First-principles data

At the PET-MAD-S 1.6 (machine-learned potential) level, CuSnSb2 (Cmmm) shows a bulk elastic modulus of 64 GPa.

According to HSE06 hybrid DFT, Ba6Co2N6O (R-3) has a calculated bandgap E_g for a single spin orientation of 2.05 eV.

At the r2SCAN meta-GGA level, the Sr-Ag-Au-Al compound SrAgAu2Al2 (P-3m1) shows a mean Bader basin volume V_Bader of Sr of 20.1 Å3, a mean Bader basin volume V_Bader of Ag of 18.8 Å3, a mean Bader basin volume V_Bader of Au of 33.7 Å3 and a mean Bader basin volume V_Bader of Al of 10.4 Å3.

At the r2SCAN+rVV10 level, ordered FeSe0.5S0.5 (P4mm) shows an average phonon frequency of the Fe atoms of 195 1/cm, an average phonon frequency of the Se atoms of 155 1/cm and an average phonon frequency of the S atoms of 259 1/cm.

According to HSE06, on the structure from r2SCAN+U, of the electrons alone, at long wavelengths, indium vanadium oxide (In2V2O7) (C2/m) has a birefringence of 0.495 and a real part of the refractive index of 2.325.

According to r2SCAN meta-GGA, SeSn3Te2 (C2/c) (ε_biax = -1.6% in the (001) plane) has an a of 7.509 Å, a unit cell dimension b of 13.13 Å, a c-axis lattice parameter of 7.778 Å, a calculated density of 6.327 g cm⁻³, an average nearest-neighbor distance ⟨d_NN⟩ of 3.054 Å and a shortest Sn–X distance (X in the first shell) of 3.012 Å.

At the r2SCAN meta-GGA level, the Mn-Pt-Al compound MnPt6Al5 (C2/m) shows a NN Pt–Al separation of 2.59 Å and a NN Mn–Al separation of 2.76 Å.

According to r2SCAN meta-GGA, the Y-Ga-Al compound Y3Ga9Al2 (Immm) has a hyperbolic bandwidth of 0.00 eV and an interband ε_2 averaged over 800–2500 nm of 66.

At the r2SCAN meta-GGA level, TiCr2Si6 (C222) shows an average Ti Bader charge of 1.18 e, an average Cr Bader charge of 0.51 e and an average Si Bader charge of -0.37 e.

According to r2SCAN+rVV10, chromium titanium telluride (Cr2TiTe4) (C2/m) has a logarithmic volume derivative of the magnetic moment of 0.41 and a bulk modulus (K) of 57.7 GPa.

At the evGW@r2SCAN level, a W atom occupying a Zn lattice site (WZn) in ilmenite-type zinc metastannate (1 out of 8) shows a calculated width of the largest electronic gap close to E_F of 1.850 eV and a calculated HOMO-LUMO gap of 1.397 eV. When undoped ZnSnO3 (R-3) is measured, the optical gap is 3.7 eV (at an unstated temperature, by optical absorption).

At the DFT (PBEsol) level, the La-Au-In compound LaAuIn5 (P4/mmm) shows an electronic DOS in a window of about ±0.4 eV centered on the Fermi energy of 0.440 states/eV per atom.

At the r2SCAN+DMFT at 600 K with a fixed double counting level, manganese gallium carbide (Mn2Ga2C) (P63/mmc) (double counting: fixed, bands: r2scan, kelvin: 600) shows a relative DMFT spectral weight of the magnetic ions at the poorer gap edge (taken as 0 for no gap or a gap set by a wide band) of 0.00 %.

At the r2SCAN+rVV10 level, bismuth scandium fluoride (BiSc2F3) (I4mm) shows a calculated band gap E_g of 0.00 eV.

According to HSE06 hybrid DFT, manganese scandium bromide (MnSc7Br12) (R-3) has a magnitude of the largest Mn magnetic moment within atomic spheres of 0.91 μB and a magnitude of the largest Sc magnetic moment within atomic spheres of 0.21 μB.

At the r2SCAN meta-GGA level, ruthenium aluminum silicide (Ru4AlSi3) (I4/mmm) shows a resistivity × MFP, worst axis of 15.2 ×10⁻¹⁶ Ω m².

According to r2SCAN meta-GGA, the V-Co-Ni compound V2Co4Ni3 (C2/m) has an average V Bader charge of 1.08 e, an average Co Bader charge of -0.23 e and an average Ni Bader charge of -0.41 e.

According to HSE06 hybrid DFT, Ga2MgSe2Te2 (C2) has a calculated band gap E_g of 2.39 eV.

According to r2SCAN+SOC, the Sc-Ti-Ni-Pt compound Sc3TiNiPt (P4/mmm) (1:1 superlattice) has an electronic DOS in a window of about ±0.4 eV centered on the Fermi energy of 0.875 states/eV per atom, a maximum atom-resolved spin moment of 0.200 μB and a highest atom-resolved orbital moment m_L in absolute value of 0.002 μB.

At the r2SCAN with HSE06 band edges level, a N atom occupying an O lattice site (NO) in ordered Hg0.5Cd0.5O (R-3m) (chemical potential limit: equilibrium with host decomposition phases) shows an E_form at the VBM (q = 0) of 4.25 eV and an E_form at the VBM (q = -1) of 5.90 eV.

According to HSE06 + spin-orbit coupling, Al2GeO (I-42d) has a Seebeck coefficient S_a of the undoped material at 300 K of 16 μV/K, a Seebeck coefficient S_a of the undoped material at 600 K of 19 μV/K, a Seebeck coefficient S_a of the undoped material at 900 K of 18 μV/K, an undoped c-axis Seebeck coefficient at 300 K of -5 μV/K, an undoped c-axis Seebeck coefficient at 600 K of -12 μV/K and an undoped c-axis Seebeck coefficient at 900 K of -9 μV/K.

According to r2SCAN meta-GGA, ruarsite (RuAsS) (P21/c) has a Ru rms displacement from equilibrium along a, ⟨u_a²⟩^(1/2), at 298 K of 0.049 Å, a b-axis RMS displacement of Ru at 298 K of 0.049 Å, a r.m.s. amplitude of thermal vibration of Ru along the c-axis at T = 298 K of 0.049 Å, an As rms displacement from equilibrium along a, ⟨u_a²⟩^(1/2), at 298 K of 0.058 Å, a b-axis RMS displacement of As at 298 K of 0.056 Å and a r.m.s. amplitude of thermal vibration of As along the c-axis at T = 298 K of 0.059 Å.

At the r2SCAN meta-GGA level, IrP2 (P21/c) shows an energy above the ground-state hull of 0.0 meV atom⁻¹, an atomization energy per atom of 5.46 eV/atom, a calculated density of 9.22 g cm⁻³ and an energy of formation including the spin-orbit interaction of -0.820 eV/atom. Experiment gives it a density of 9.33 g/cm³ (arsenopyrite, 298 K).

According to r2SCAN meta-GGA, O7SbSm3 (Cmcm) has a √⟨u²⟩ per Cartesian component for Sm at 298 K of 0.077 Å, a √⟨u²⟩ per Cartesian component for Sb at 298 K of 0.051 Å and a √⟨u²⟩ per Cartesian component for O at 298 K of 0.084 Å.

According to r2SCAN shifted to the HSE06 gap, BrO4WY (P-1) has a photon energy hν at the 1 per micron onset of direct absorption of 4.63 eV, a calculated absorption onset energy minus bandgap of 0.87 eV, a photon energy hν at the 10 per micron onset of direct absorption of 5.22 eV, an α at 589 nm (direct transitions only) of 0.00 per μm and a maximum theoretical PV efficiency for a 0.5-micrometer-thick absorber (direct absorption only) of 0.0 %.

At the r2SCAN+U level, indium vanadium fluoride (InVF6) (R-3) shows an electric field gradient (EFG) V_zz at indium nuclei of -0.92 ×10²¹ V/m², a η_Q(In) of 0.00, a size of the In NMR quadrupolar coupling C_Q of 17.2 MHz, a highest pure quadrupole resonance frequency of indium of 2.86 MHz, an electric field gradient (EFG) V_zz at vanadium nuclei of 8.19 ×10²¹ V/m² and a η_Q(V) of 0.00.

According to r2SCAN meta-GGA, ordered Ba0.75Sr0.25Y2CuO5 (Pm) has a b-axis hole mass m_h,b of 1.9 m_0 and a c-axis hole mass m_h,c of 7.3 m_0.

According to PBEsol + spin-orbit coupling, LaPt5 (P6/mmm) has a λ of 0.43, a relative contribution of the three lowest phonon branches to λ of 30 %, a T_c of 0.31 K, a T_c (anisotropic) of 0.40 K, a McMillan T_c of 0.36 K and a superconducting transition temperature from the Allen–Dynes formula of 0.36 K.

At the r2SCAN meta-GGA level, SmMnSi2 (Cmcm) shows a resistivity × MFP, worst axis of 61.0 ×10⁻¹⁶ Ω m².

At the r2SCAN meta-GGA level, potassium copper protactinium sulfide (KCuPaS4) (P21/m) shows an occupied Pa 5f band centre relative to E_F of -1.96 eV, an electron occupation of the 3p subshell per sulfur atom of 4.5 and an occupied S 3p band centre relative to E_F of -3.15 eV.

According to r2SCAN+rVV10 with HSE06 band edges, the hexagonal niobium nitride (10-10)/trigonal lanthanum oxyselenide (01-11) interface (remark: this method failed a lab check: a barrier's change between two metals on one substrate) has an n-SBH of 1.68 eV and a p-SBH of 1.58 eV.

According to r2SCAN meta-GGA, K6InO4 (P63mc) has a L* of 22, a CIELAB a* of -8, a b* value of -4 and a CIE 1976 a,b chroma of 8.